{"compound": "Ba₂PbPaS₆", "space_group": "P2₁/c", "method": "r²SCAN+rVV10", "volume [Å³ per atom]": 28.0}
{"compound": "Ba₃Fe₂Sc₂As₂O₅", "space_group": "I4/mmm", "system": "double counting: fixed, bands: pbesol, kelvin: 600", "method": "PBEsol+DMFT at 600 K with a fixed double counting", "magnetic ions' share of the states at the poorer edge of the gap by DMFT, taken as 0 if there is no gap or a wide band sets it [%]": 0.00}
{"compound": "AgCu6", "space_group": "R-3", "system": "Zn substituting for Ag, 1 in 4", "method": "GGA-PBEsol", "substitution energy [eV]": -0.65}
{"compound": "Ba₄Nb₂O₉", "space_group": "P6₃/m", "method": "r²SCAN", "mean on site force constant (Ba) [N/m]": 99, "mean on site force constant (Nb) [N/m]": 531, "mean on site force constant (O) [N/m]": 167}
{"compound": "C20H22CuO4", "space_group": "P-1", "method": "r²SCAN+rVV10", "nearest neighbours (H–C) [Å]": 1.08, "nearest neighbours (C–O) [Å]": 1.29, "nearest neighbours (C–C) [Å]": 1.39, "nearest neighbours (Cu–O) [Å]": 1.91}
{"compound": "(NH₄)₂SO₄ (sulphate of ammonia)", "space_group": "Pna2₁", "method": "r²SCAN+rVV10", "volume [Å³ per atom]": 8.0, "observed": "volume 8.27 Å³/atom (180 K, diffraction)"}
{"compound": "Mg₈In₅Sn", "space_group": "I4̄", "method": "r²SCAN", "electrons per atom (filled shells, Sn 5p)": 3.6, "band centre from the Fermi level (filled shells, Sn 5p) [eV]": -2.24}
{"compound": "CsAgBr₂ (021)", "space_group": "Cmcm", "system": "terminated by Br over Ag, from the bulk band edges", "method": "HSE", "surface ionization energy [eV]": 7.28}
{"compound": "GaAl2B2As5", "space_group": "R3m", "method": "r²SCAN", "electron effective mass [electron masses]": 0.23}
{"compound": "damaraite (Pb₃O₂(OH)Cl)", "method": "HSE", "theoretical least direct gap [eV]": 3.06, "theoretical band gap with spin-orbit coupling [eV]": 2.94, "theoretical least direct gap with spin-orbit coupling [eV]": 2.94}
{"compound": "Yb5Ge4", "space_group": "Pnma", "method": "r²SCAN", "sizes of spin moments (with spin-orbit coupling, Yb) [μB]": 0.24, "net spin moment (with spin-orbit coupling) [μB per formula unit]": 1.29}
{"compound": "PbAt₂", "space_group": "R3̄m", "system": "freestanding sheet, 3 ML", "method": "rVV10", "cleavage energy [J/m²]": 0.30}
{"compound": "SrIrGa₂", "space_group": "Cmcm", "method": "r²SCAN", "nearest neighbours (Ir–Ga) [Å]": 2.56, "nearest neighbours (Sr–Ir) [Å]": 3.07}
{"compound": "Pnma YF3(010) on Im-3m Mo(110)", "method": "r²SCAN+rVV10", "remark": "this method missed its lab check", "static permittivity of the film along the normal": 8.95}
{"compound": "Ruddlesden–Popper Nd₂Ti₂O₅S₂", "system": "N_{S}", "method": "r²SCAN with HSE06 band edges", "remark": "further charges may be stable; 4f levels left out", "transition level below conduction band (0/-1) [eV]": 1.82}
{"compound": "ZrSnSi2Se6", "space_group": "C2", "method": "r²SCAN+rVV10", "shear modulus [GPa]": 15, "Young's modulus [GPa]": 38}